Calculated properties

r2SCAN run on ordered Ba3Al0.5In1.5O6 (Amm2, orthorhombic) finished: hole effective mass (harmonic mean over directions) = 0.927 m0
r2SCAN run on PbSiOSe2 (P212121, orthorhombic) finished: hole effective mass (harmonic mean over directions) = 1.005 m0, Hill-averaged shear modulus G_H = 15.74 GPa, modulus of elasticity (Hill average) = 41.01 GPa, ν_H = 0.303, longitudinal wave speed c_L in a polycrystal = 3.204 km/s
r2SCAN run on Sr2CaBN3 (P4/mmm, tetragonal) (remark: doubtful) finished: hole effective mass (harmonic mean over directions) = 0.671 m0
PBEsol+U run on BePbS2 (Pmc21, orthorhombic) (remark: doubtful) finished: hole effective mass (harmonic mean over directions) = 0.714 m0
PBEsol run on Sr2SbBr (R-3m) finished: hole effective mass (harmonic mean over directions) = 0.416 m0, Hill-averaged shear modulus G_H = 14.26 GPa, modulus of elasticity (Hill average) = 35.89 GPa, C11 = 49.55 GPa, C12 = 17.93 GPa
r²SCAN+D4 run on Ca2ZnO3 (P-3m1, trigonal) finished: hole effective mass (harmonic mean over directions) = 0.922 m0
HSE06+D3(BJ) run on PdPtSn2S8 (P-1, triclinic) finished: hole effective mass (harmonic mean over directions) = 0.495 m0, ΔH_mix relative to PdSnS4 (C2/m) and PtSnS4 (C2/m) = 0.363 meV atom⁻¹
r2SCAN run on zinc diphosphide (ZnP2) (Pna21, orthorhombic) finished: hole effective mass (harmonic mean over directions) = 0.412 m0 [measured: ZnP2 (P21/c): hole mass 4.27 m_e (along a, exciton reflectivity and transmission spectra)]